Computed values

r²SCAN gives CaRhGeH (P4/nmm, #129) a formation energy from the elements of -0.8 eV atom⁻¹. r²SCAN+rVV10 predicts that ZrO(C4O4) (P4/m) has an average volume per atom of 15 A^3/atom. r²SCAN+U+rVV10 gives MoCl3 (P63/mcm) a maximum local magnetic moment of 2.09 μB, a saturation magnetization of 0.00 T and a magnetic energy difference ΔE = E_other − EFM (lowest-energy other order) of -145 meV per magnetic atom. GGA-PBE predicts that In4GaAl2P7 (R3m, #160) has a hole effective mass (harmonic mean over directions) of 0.200 m₀. r²SCAN gives NbSi (Pnma, #62) a formation energy from the elements of -0.6 eV atom⁻¹. HSE predicts that BiTeBr (Pnma, #62) has a theoretical lowest direct bandgap of 1.79 eV. Measurements on BiTeBr (P3m1) find a smallest direct gap of 0.5 eV (295 K, absorption edge). MS2 predicts that lonsdaleite Si (+1.5% uniaxial strain along [11-20], other dimensions held) has an E_strain of 2.791 meV atom⁻¹ and a σ (uniaxial, tension positive) of 2.980 GPa. r²SCAN+rVV10 gives SbF3 (P63, #173) a highest zone-centre vibrational wavenumber excluding the longitudinal-optical (LO) shift of 558 cm^-1, a wavenumber of the most intense Raman band in the 120–400 cm⁻¹ region of 214 cm^-1, a Raman efficiency of the most intense line between 120 and 400 cm⁻¹ of 68.3 10⁻⁹ per cm and steradian, a total Raman dS/dΩ (non-LO modes, 120–400 cm⁻¹) of 167.5 10⁻⁹ per cm and steradian and a fraction of the full spectrum's integrated Raman intensity due to the strongest line from 120 to 400 cm⁻¹ of 15 %. r²SCAN+U predicts that MgFeVO4 (Imma, #74) has a maximum local magnetic moment of 3.76 μB, a saturation magnetization of 0.48 T and a magnetic energy difference ΔE = E_other − EFM (lowest-energy other order) of -137.9 meV per magnetic atom. PBE+D3(BJ) gives a sheet of LiBiCl2Br2 (Cmmm, #65) (2 layers) an energy of cleavage of 0.2 J m⁻². HSE06@PBE gives ZnO (P6422, #181) a theoretical E_gap of 1.9 eV. As measured, ZnO (P63mc) has a band gap of 3.35 eV (300 K). GGA-PBEsol predicts that Sc2HfZrN4 (P4/mmm, #123) has a ρ_calc of 7.62 g/cm3 and a DOS(EF) of 0.21 per eV per atom. PBEsol, quasi-harmonic to first order predicts that NiGa (P213, #198) has an average linear thermal expansion coefficient at room temperature (PBEsol) of 12.6 ×10⁻⁶ K⁻¹, a DFT-PBEsol average linear TEC in the range 300–1000 K of 13.3 ×10⁻⁶ K⁻¹, a mode-averaged Grüneisen parameter at room temperature calculated with the PBEsol functional of 1.91 and an isochoric thermal pressure coefficient at room temperature calculated with the PBEsol functional of 6.12 MPa/K. In experiments on NiGa (Pm-3m), the linear thermal expansion coefficient is 15.7 10⁻⁶/K (293 K, provisional recommended values). r²SCAN predicts that LaTiNbO6 (P21/c) has an average volume per atom of 13 A^3/atom. GGA-PBE predicts that the (100) surface of PbCd4Se5 (Imm2) (8.9 Å film) has a surface energy per unit area of 0.2 J m⁻². r²SCAN+rVV10, for the best-conducting or the mean polarisation predicts that CaHf2N3 (P-3m1, #164) has a photon energy at which the interband ε2 reaches 1 for the best-conducting or the mean polarization of 0.64 eV and a first plasmon energy Ep (best-conducting or mean polarisation) of 2.02 eV. HSE gives hexagonal MoTe2 a theoretical lowest direct bandgap of 1.43 eV. In the lab, it shows a smallest direct gap of 1.06 eV (spectroscopic ellipsometry). r²SCAN+rVV10 gives Tl2InBr3 (Cmcm, #63) (gap: HSE06, wavelength: 490, thickness: 500) a theoretical EP at the smallest direct gap of 2.25 eV. GGA-PBEsol predicts that CaMg6ZrB4 (P3m1, #156) (wavelength: 800, thickness: 10) has a smallest principal plasma frequency ħω_p of 1.47 eV, a power reflection coefficient at 800 nm of 83 %, a localised surface plasmon Q factor (−ε1/ε2) for 800 nm light of 1.51, a color coordinate L* of 91, a CIELAB a* of -3 and a b* component in CIE L*a*b* color space of 5. r²SCAN+U gives CsMn2F6 (I-4m2, #119) an average volume per atom of 16 A^3/atom. PBE+D3(BJ) gives a sheet of TaIrS4 (Pmn21, #31) (1 layer) a formation energy from the elements of -0.8 eV atom⁻¹. PBEsol+DMFT at 600 K, paramagnetic gives Li2CrO3 (C2/c) (double counting: following, kelvin: 600) an Eg (DMFT, paramagnetic) of 1.1 eV, a largest PM-state long-lived site magnetic moment along one axis calculated with DMFT of 1.9 μB and a largest instantaneous local magnetic moment along one axis from DMFT of 2.31 μB. the Bethe-Salpeter equation for an X-ray absorption spectrum (on r²SCAN's bands) predicts that (NO2)H3F4 (R3, #146) has a BSE absorption cross-section at the first N K-edge peak of 15.553 Mb. r²SCAN gives LiRh3 (P-6m2, #187) (remark: the magnetic order is undecided) a maximum local magnetic moment of 0.41 μB, a saturation magnetization of 0.24 T, an unsigned degree of spin polarisation at EF of 21 % and a magnetic energy difference ΔE = E_other − EFM (lowest-energy other order) of 1 meV per magnetic atom. r²SCAN gives In3Al3Si5O16 (P21, #4) a formation energy from the elements of -2.7 eV atom⁻¹. r²SCAN+rVV10 predicts that MgMnO2(OH)2 (P21/c, #14) has a ρ_calc of 3.94 g/cm3 and a cohesive energy (E_coh) of 4.63 eV atom⁻¹. HSE gives AuBO3 (P63/mmc) a theoretical E_gap of 2.1 eV. GGA-PBE predicts that rhombohedral KNbO3 (-0.5% uniaxial strain along [0001]) has an average volume per atom of 13 A^3/atom. Experimentally, unstrained KNbO3 (P4mm) has a volume of 12.98 Å³/atom (diffraction). GGA-PBEsol gives Ga5P2As2Sb (I-4m2, #119) an average electron effective mass of 0.04 m₀. SevenNet-0 (machine-learned potential) gives NiAs-type NiTe an elastic stiffness coefficient c44 of 5.63 GPa, a Poisson's ratio (Voigt–Reuss–Hill average) of 0.449, a longitudinal acoustic velocity (polycrystalline average) of 3.894 km/s, a polycrystalline transverse sound velocity of 1.183 km/s and an elastic Debye temperature θD of 151.8 K. HSE gives BaTiWO6 (P312, #149) an average volume per atom of 15 A^3/atom. derived from G0W0 from r²SCAN gives KReP2 (P63/mmc, #194) a theoretical G₀W₀ gap of 1.05 eV.